formula & symmetry & system & theory & remark & result & experiment \\
\hline
Ag$_2$HgS$_2$Se$_2$Si & Fmm2 & - & DFT-r2SCAN & - & D$_{calc}$ 5.734 g/cm³; ⟨d$_{NN}$⟩ 2.335 angstrom; unit-cell parameter a 8.011 angstrom; unit-cell edge length b 8.199 angstrom; c 11.76 angstrom; average nearest-neighbor distance at the 4-coordinate Si site 2.215 angstrom & - \\
MgZn2TeO6 & C2/c & - & r2SCAN with spin–orbit coupling & - & band gap E$_g$ including spin-orbit coupling (r2SCAN) 2.42 eV & - \\
EuHo$_2$S$_4$ & Pnma & - & DFT-r2SCAN & 4f levels left out; 4f moments left out & pressure coefficient of the band gap dE_g/dP -24.0 meV/GPa; calculated hydrostatic deformation potential of the gap (dE_g/dlnV) 1.49 eV; calculated logarithmic volume derivative of the minimum direct bandgap 1.49 eV; d(log moment)/d(log volume) 0.03; K 62.2 GPa & - \\
delafossite CoO$_2$Pd & - & +1.5% uniaxial strain along [0001] & DFT-HSE06 & - & calculated energy gap 0.00 eV & unstrained CoO2Pd (delafossite, R-3m): band gap = 0 eV (metallic, no gap) \\
amorphous Hf57Si24Zr13Al6 oxide & - & - & r2SCAN+rVV10 & a learned potential made the glass & material density 6.719 g/cm³; Young's modulus E 119.464 GPa; average cation coordination 5.590; average bond length 2.008 angstrom; E$_{form}$ -3.476 eV per atom & - \\
Cu(IO$_3$)$_2$·2H$_2$O & P2$_1$/c & - & r2SCAN+rVV10 & - & shortest H–O bond length 0.99 angstrom; shortest I–O bond length 1.82 angstrom; shortest Cu–O bond length 1.94 angstrom & - \\
AlGaNi$_2$Rh$_2$Ti$_2$ & P$\bar{4}$m2 & - & DFT-r2SCAN & - & 3d orbital population per Ti atom (occupied states) 2.8; Ti 3d-band center vs. E$_F$ (occupied states) -2.65 eV; 3d orbital population per Ni atom (occupied states) 8.8; Ni 3d-band center vs. E$_F$ (occupied states) -2.40 eV; 4d orbital population per Rh atom (occupied states) 8.3; Rh 4d-band center vs. E$_F$ (occupied states) -3.42 eV & - \\
CsNp$_3$O$_9$ & P$\bar{1}$ & - & r2SCAN+U & - & calculated minimum direct band gap 1.39 eV; calculated band gap in the presence of spin-orbit coupling 0.89 eV & - \\
Al$_5$AsGaP$_5$ & Cm & +2% biaxial strain in the (001) plane, other dimensions held & PET-OMAD-S (machine-learned potential) & - & E$_{strained}$ − E$_{unstrained}$ 9.600 meV per atom; mean in-plane normal stress in the tension-positive convention 3.551 GPa & - \\
CsSe$_3$Sn & P$\bar{1}$ & P dopant on a Se site, site 2i at 0.19 0.62 0.61, in the growth that favours it most & r2SCAN+rVV10 with HSE06 band edges & - & formation energy E$_f$ of the defect with charge +1 for a Fermi level at the top of the valence band 0.55 eV; formation energy E$_f$ of the defect with charge 0 for a Fermi level at the top of the valence band 1.47 eV; formation energy E$_f$ of the defect with charge -1 for a Fermi level at the top of the valence band 2.85 eV & - \\
TlSbF6 & C2/m & (100) surface, 3.8 Å film & HSE12s & doubtful: it includes the strain energy of another functional's geometry & surface energy per unit area 0.06 J/m² & - \\
FLiN$_8$Si$_4$Sr$_4$ & P4nc & - & DFT-r2SCAN & - & mean Bader basin volume V$_{Bader}$ of Li 2.7 Å3; mean Bader basin volume V$_{Bader}$ of Sr 17.3 Å3; mean Bader basin volume V$_{Bader}$ of Si 3.1 Å3; mean Bader basin volume V$_{Bader}$ of N 17.5 Å3; mean Bader basin volume V$_{Bader}$ of F 14.2 Å3 & - \\
L12 Pt$_3$Tm & - & - & vdW-DF-cx & - & formation energy from the elements -1.10 eV per atom & formation enthalpy = -364 kJ/mol (by direct synthesis calorimetry) \\
diamminedichloronickel(II) (Ni(NH$_3$)$_2$Cl$_2$) & C2/m & - & r2SCAN+U+rVV10 & - & C$_{44}$ 18.2 GPa; C$_{55}$ 14.3 GPa; C$_{66}$ 18.3 GPa; C$_{15}$ 3.7 GPa; C$_{25}$ 4.9 GPa; C$_{35}$ 2.6 GPa & - \\
lithium metatantalate (LiTaO$_3$) & Pnma & Ti dopant on a Ta site & r2SCAN with HSE06 band edges & - & donor level (+1/0) above E$_v$ 0.70 eV; donor level (+1/0) below E$_c$ 3.54 eV; acceptor level (0/−1) above E$_v$ 0.86 eV; acceptor level (0/−1) below E$_c$ 3.38 eV & - \\
Br$_8$CsGa$_2$Hg & R$\bar{3}$ & - & r2SCAN+rVV10 & - & conduction-band effective mass parallel to the ab plane 2.8 mₑ & - \\
GaSrZn & P6$_3$/mmc & - & AM05 & - & formation energy from the elements -0.32 eV per atom & - \\
BiLa$_4$Sn$_2$ & I$\bar{4}$2d & - & DFT-r2SCAN & - & EFG tensor eigenvalue V$_{zz}$ for La -5.24 ×10²¹ V/m²; η of the EFG at La 0.24; magnitude of e²qQ/h at the La site 26.1 MHz; La NQR frequency ν$_{NQR}$ (highest line) 5.56 MHz; EFG tensor eigenvalue V$_{zz}$ for Sn 5.28 ×10²¹ V/m²; η of the EFG at Sn 0.58 & - \\
C2H8Cl2N4NiS2 & Cc & - & r2SCAN+rVV10 & - & on-site magnetic moment m_Ni 1.48 μB & - \\
BeMgP$_4$Sn$_2$ & I$\bar{4}$ & - & DFT-r2SCAN & - & basal-plane hole effective mass 0.46 mₑ; hole effective mass along the c axis 0.56 mₑ & - \\
TaNi2Ga & Fm-3m & on the lattice of HfNi2Ga & DFT-PBEsol & - & calculated energy gap 0.00 eV & - \\
Ag$_2$AuZn & P4/mmm & - & DFT-HSE06 & - & bulk elastic modulus 105 GPa & - \\
LaAgSb2 & P4/nmm & - & r2SCAN+rVV10 & - & shortest Ag–Sb bond length 2.87 angstrom; shortest Sb–Sb bond length 3.10 angstrom; shortest La–Sb bond length 3.27 angstrom & - \\
Lu$_2$SSi & R$\bar{3}$m & - & DFT-PBEsol & - & electronic DOS in a window of about ±0.2 eV centered on the Fermi energy 0.321 states/eV per atom; average Fermi velocity 4.491 10⁵ m/s; G$_H$ 42.85 GPa; Hill-averaged Young's modulus 109.2 GPa; elastic constant C$_{11}$ 118.7 GPa; elastic constant C$_{12}$ 57.38 GPa & - \\